Calculated properties

CaCu5-type ThCo5 by r²SCAN → ΔE_hull 39 meV atom⁻¹, cohesive energy (E_coh) 4.96 eV per atom, DOS(EF) 0.92 per eV per atom, bare Sommerfeld coefficient 12.96 mJ/(mol K²), volumetric mass density 10.31 g/cm3, heat of formation with spin-orbit effects included -0.051 eV per atom; vs observed: formation enthalpy -102 kJ/mol (by direct synthesis calorimetry)
Ba3Ce2UP6 (#12) by r2SCAN+rVV10 → ΔE_hull 10 meV atom⁻¹, cohesive energy (E_coh) 4.96 eV per atom, DOS(EF) 0.90 per eV per atom, bare Sommerfeld coefficient 25.3 mJ/(mol K²), volumetric mass density 5.40 g/cm3, heat of formation with spin-orbit effects included -1.416 eV per atom
Mg2AgAu2 (#127) by r²SCAN → ΔE_hull 67 meV atom⁻¹, cohesive energy (E_coh) 3.05 eV per atom, DOS(EF) 0.31 per eV per atom, bare Sommerfeld coefficient 3.65 mJ/(mol K²), volumetric mass density 9.92 g/cm3, heat of formation with spin-orbit effects included -0.431 eV per atom
CaMg2 (#139) by r²SCAN → ΔE_hull 75 meV atom⁻¹, cohesive energy (E_coh) 1.89 eV per atom, DOS(EF) 0.46 per eV per atom, bare Sommerfeld coefficient 3.27 mJ/(mol K²), volumetric mass density 1.75 g/cm3
ScPtSn (#190) by r²SCAN → ΔE_hull 28 meV atom⁻¹, cohesive energy (E_coh) 5.40 eV per atom, DOS(EF) 0.43 per eV per atom, bare Sommerfeld coefficient 3.06 mJ/(mol K²), volumetric mass density 10.21 g/cm3, heat of formation with spin-orbit effects included -1.068 eV per atom
AcAu2Br8 (I422) by r2SCAN+rVV10 → ΔE_hull 65 meV atom⁻¹, cohesive energy (E_coh) 3.03 eV per atom, DOS(EF) 0.39 per eV per atom, bare Sommerfeld coefficient 10.1 mJ/(mol K²), volumetric mass density 6.05 g/cm3, heat of formation with spin-orbit effects included -0.905 eV per atom
Ti11Co4Al9 (Cmmm) by r²SCAN → ΔE_hull 16 meV atom⁻¹, cohesive energy (E_coh) 4.74 eV per atom, DOS(EF) 0.48 per eV per atom, bare Sommerfeld coefficient 27.1 mJ/(mol K²), volumetric mass density 4.62 g/cm3
Mg5PdAg6 (#71) by r²SCAN → ΔE_hull 54 meV atom⁻¹, cohesive energy (E_coh) 2.70 eV per atom, DOS(EF) 0.27 per eV per atom, bare Sommerfeld coefficient 7.7 mJ/(mol K²), volumetric mass density 6.91 g/cm3